Calculated properties

When Ba3Te2O9 [No. 194] is calculated with DFT (r2SCAN), the electronic permittivity is 3.58, the lowest optical vibration at Γ is 51 cm⁻¹, the highest vibration at Γ, with the longitudinal shift is 765 cm⁻¹ and the mean frequency of the polar vibrations is 108 cm⁻¹.
We ran HSE06 (with r²SCAN's spin-orbit coupling added) on CsRbBr6 [No. 97] (gap: HSE06, wavelength: 589, thickness: 500) and found that its calculated band gap with spin-orbit coupling is 3.06 eV and its calculated excess of the least direct gap over the band gap with spin-orbit coupling is 0.00 eV.
We ran r²SCAN+D3(BJ) on an ultrathin sheet of cadmium chloride [No. 166] (2 layers) and found that its cleavage energy is 0.2 J/m².
When α-boron suboxide (-3% biaxial strain in the (0001) plane) is calculated with DFT (PBEsol), the volume is 7 Å³ per atom. In experiments on unstrained B6O (R-3m), the volume is 7.34 Å³/atom (diffraction).
When thorium oxysulfide [No. 129] (temperature: 300) is calculated with Boltzmann equation in PET-MAD, on a structure that the potential relaxed and DFT didn't, the mean lattice thermal conductivity at 300 K by the Boltzmann equation in a learned potential is 9.83 W/(m K), the lattice thermal conductivity in its best direction at 300 K by the Boltzmann equation in a learned potential is 12.17 W/(m K), the lattice thermal conductivity in its worst direction at 300 K by the Boltzmann equation in a learned potential is 5.16 W/(m K), the ratio of the best direction's lattice thermal conductivity to the worst's at 300 K by the Boltzmann equation in a learned potential is 2.36, the mean lattice thermal conductivity with one isotope of each element at 300 K by the Boltzmann equation in a learned potential is 9.88 W/(m K) and the mean width of the phonons, as a share of their frequency, at 300 K by the Boltzmann equation in a learned potential is 1.0 %.
When an ultrathin sheet of PbCdI4 [No. 10] (1 layer) is calculated with PBE+D3(BJ), the cleavage energy is 0.2 J/m².
When SrAuSb [P63/mmc] is calculated with DFT (PBEsol), the density is 8.230 g/cm³, the mean distance to the nearest neighbour is 2.956 Å, the lattice constant a is 4.684 Å, the lattice constant c is 8.629 Å and the mean distance from the Sr site to its 12 nearest neighbours is 3.459 Å. Experiment gives it a = 4.672, c = 8.696 Å (diffraction).
We ran r²SCAN+rVV10 on CsNO3 [P63mc] and found that its volume is 19 Å³ per atom. As measured, CsNO3 (P31) has a volume of 18.00 Å³/atom (diffraction).
When CsCl-type CsH [Pm-3m] is calculated with DFT (r2SCAN), the density is 4.01 g/cm³, the energy above competing phases is 15 meV/atom and the cohesive energy is 1.75 eV/atom. Measurements on CsH (Fm-3m) find a density of 3410 kg/m³ (298 K) and a cohesive energy of 82.7 kcal/mol (298 K).
When CdHgBr2I2 [No. 115] (+1% uniaxial strain along [110]) is calculated with PBE+D3(BJ), the calculated smallest direct gap is 1.262 eV.
We ran hybrid DFT (HSE06) on cubic barium chloride [No. 225] and found that its calculated smallest direct gap is 7.005 eV.
We ran r²SCAN+D4 on lithium metasilicate [No. 36] and found that its volume is 10 Å³ per atom. In the lab, Li2SiO3 (Cmc21) shows a volume of 9.84 Å³/atom (diffraction).
When CaMg2Sb2 [No. 164] is calculated with PET-OMAD-S (machine-learned potential), the mean lattice thermal conductivity at 300 K is 4.449 W/(m K), the lattice thermal conductivity across the c axis at 300 K is 4.428 W/(m K), the lattice thermal conductivity along the c axis at 300 K is 4.492 W/(m K) and the mean lattice thermal conductivity at 300 K with a single isotope of each element is 4.497 W/(m K). In experiments on it, the thermal conductivity is 4.55 W/(m K) (polycrystal, 295 K, laser flash).
We ran DFT (r2SCAN) on La2Hg3Cd [No. 191] and found that its largest atomic moment is 0.12 μB, its magnetisation is 0.03 T, its size of the spin polarisation at Fermi level is 25 % and its lead of parallel spins over the best other order is 4.8 meV per magnetic atom.
When ZrPt3 [No. 194] is calculated with DFT (PBE) (remark: doubtful: it includes the strain energy of another functional's geometry), the formation energy is -1.0 eV per atom.
When B11 TiAg is calculated with DFT (PBEsol), the phonon-limited resistivity at 300 K is 11 μΩ cm.
When K2BaSnSe4 [I-42m] is calculated with DFT (r2SCAN), the density is 4.29 g/cm³, the energy above competing phases is 17 meV/atom and the cohesive energy is 3.53 eV/atom. Experimentally, K2BaSnSe4 (trigonal) has a density of 4.142 g/cm³ (single crystal, 153 K, calculated from X-ray cell).
We ran r²SCAN+rVV10 on bixbyite indium oxide [No. 206] and found that its density is 7.10 g/cm³, its energy above competing phases is -530 meV/atom and its cohesive energy is 4.68 eV/atom. When In2O3 (Ia-3) is measured, the density is 7.18 g/cm³ (cubic, 298 K) and the cohesive energy is 4.46 eV per atom (heats of formation).
We ran SevenNet-0 (machine-learned potential) on TiAgAl2 [I-4m2] and found that its volume is 16 Å³ per atom.
When β-tin silicon [No. 141] is calculated with DFT (r2SCAN), the density of states within about 0.2 eV of the Fermi level is 0.330 states/eV per atom, the mean Fermi velocity is 13.32 10⁵ m/s, the shear modulus (Hill average) is 58.20 GPa, the Young's modulus (Hill average) is 148.7 GPa, the elastic constant C11 is 165.9 GPa and the elastic constant C12 is 110.6 GPa. In experiments on Si (Fd-3m), the shear modulus is 68.9 GPa. In experiments on Si (phase not stated), the Young's modulus is 164 GPa (polycrystal, indentation modulus, as-grown fluidized-bed granules, nanoindentation).
We ran r²SCAN+U on melilite-type Ba2MnSi2O7 (remark: the magnetic order is undecided) and found that its largest atomic moment is 4.08 μB, its magnetisation is 0.00 T and its lead of parallel spins over the best other order is -1 meV per magnetic atom. In the lab, Ba2MnSi2O7 (P-421m) shows an ordered moment of 4.1 μB (powder, for Mn, neutron diffraction at 0.53 TN).
We ran r²SCAN+rVV10 on RbFeSe2 [No. 15] and found that its density is 4.28 g/cm³, its energy above competing phases is -57 meV/atom and its cohesive energy is 3.72 eV/atom.
We ran hybrid DFT (HSE06) on PdNb2O6 [No. 71] and found that its calculated band gap is 1.7 eV.
We ran DFT (PBEsol) on AlB2 [P6/mmm] and found that its elastic constant C33 is 398.0 GPa, its elastic constant C44 is 45.98 GPa and its Poisson's ratio (Hill average) is 0.231.
We ran r²SCAN+rVV10 on ScHSe [No. 187] and found that its density is 5.03 g/cm³, its energy above competing phases is -74 meV/atom and its cohesive energy is 4.54 eV/atom.
We ran r²SCAN+D4 on GeOS [No. 26] and found that its density is 3.15 g/cm³ and its energy above competing phases is 73 meV/atom.
When boron nitride [No. 187] (at 3 GPa) is calculated with rev-vdW-DF2, the volume is 8 Å³ per atom. In experiments on BN (F-43m) at ambient pressure, the volume is 5.91 Å³/atom (diffraction).
We ran DFT (r2SCAN) on Hf6RuSb2 [No. 189] and found that its magnetic moment is 0.0 μB per atom.
We ran HSEsol on an ultrathin sheet of Bi5SbTe9 (-1% biaxial strain in its plane) and found that its calculated smallest direct gap is 1.581 eV.
We ran DFT (r2SCAN) on neutral Va_Sr (6-fold site) in Sr3Hg2 [No. 127] (30-atom cell, Sr-rich) (remark: doubtful: it includes the strain energy of another functional's geometry) and found that its formation energy is 1.7 eV.
When CsEuBr2Cl [No. 62] is calculated with r²SCAN+rVV10, the shear modulus is 9 GPa and the Young's modulus is 23 GPa.
We ran DFT (r2SCAN) on AcScO3 [No. 62] and found that its volume is 14 Å³ per atom.